Within r2SCAN+rVV10, C12H16Br2N2Na2O7S2 in C2 is found to have a Vzz at the Br nucleus of 95.7 ×10²¹ V/m², a Br-site field-gradient asymmetry parameter of 0.05, a modulus of the bromine nuclear quadrupole coupling e²Qq/h of 714 MHz and a highest-frequency Br NQR line of 357 MHz.
IrRu5 in P-62m, no. 189 was studied in r²SCAN, where its color coordinate L* equals 87, its CIELAB a* equals -2, its CIELAB b* equals -2 and its C*ab equals 3.
Within r2SCAN+U, Cr2InF6 in C2, no. 5 (for T = 300 K) is found to have a median phonon group velocity (heat-carrying modes, minimum-κ direction) of 1.1 km/s and a median lifetime of heat-carrying phonons along the direction of lowest thermal conductivity of 2.9 ps.
Within r²SCAN, Ga2Ca3P4 in C2/c, no. 15 is found to have a pressure coefficient of the band gap dE_g/dP of -19.5 meV/GPa, a calculated bandgap volume deformation potential αV of 1.16 eV, a calculated direct band gap deformation potential ∂Eg,dir/∂ln V of 2.02 eV and a K of 59.7 GPa.
RuCaSi in P4/nmm, no. 129 was studied in r²SCAN, where its Ca 3d partial density of states at the Fermi level per eV per Ca atom equals 0.17, its Ru 4d partial density of states at the Fermi level per eV per Ru atom equals 0.37 and its Si 3p partial density of states at the Fermi level per eV per Si atom equals 0.28.
Within PET-OMat-S (machine-learned potential), Fe9Hf2Sc in R-3m, no. 166 (biaxially strained by +3% in the (0001) plane) is found to have a volume of 14.1 Å³ per atom.
UZnCsTe3 in Cmcm, no. 63 was studied in r2SCAN+rVV10, where its E_VBM − E_VBM(opposite spin) equals 1.51 eV and its width of the fully spin-polarized energy window above the CBM equals 0.27 eV.
C15H14BrNO4 in P1, no. 1 was studied in r2SCAN+rVV10, where its bulk modulus equals 13 GPa.
Within r²SCAN, Ga2ZnCa5 in I4/mcm, no. 140 is found to have a G of 15.8 GPa, a Young's modulus of 40.3 GPa, a Poisson's ratio (μ) of 0.28, a ρ of 2.85 g/cm3, a K of 30.1 GPa and a universal elastic anisotropy index of 1.2.
Within r2SCAN-L, neutral V_Au (site 2 of 5) in Sn2In6AgAu7 in Pmm2, no. 25 (32-atom supercell) is found to have an electronic density of states near the Fermi level (within about 0.4 eV) of 0.334 states/eV per atom.
Within r²SCAN, LuNiAl4 in Cmcm is found to have a mean atoms-in-molecules (AIM) charge on Lu of 1.47 e, a mean atoms-in-molecules (AIM) charge on Ni of -3.79 e and a mean atoms-in-molecules (AIM) charge on Al of 0.58 e.
V2Hf in P63/mmc, no. 194 was studied in r²SCAN, where its volume equals 16.7 Å³ per atom. As measured, V2Hf (Fd-3m) has a volume of 16.97 Å³/atom (diffraction).
GeSc2Te4 in I-4, no. 82 (same cell size and shape as GeIn2Te4) was studied in WC, where its effective mass of electrons equals 0.81 m₀.
AlCo2Fe2 in R-3m, no. 166 was studied in GGA-PBEsol, where its min. optical phonon freq. at Γ (imag. as negative) equals 216.7 cm-1.
Cs2H2F in C2/m was studied in r2SCAN+rVV10, where its ΔE_hull equals 64 meV per atom, its atomisation energy per atom equals 2.65 eV atom⁻¹ and its ρ equals 3.71 g/cm3.
Within r²SCAN, the 237Np Mössbauer spectrum of NaCaNpBr6 in P-31c is found to have a δIS (Np, rel. to NpAl2) of 29 mm/s.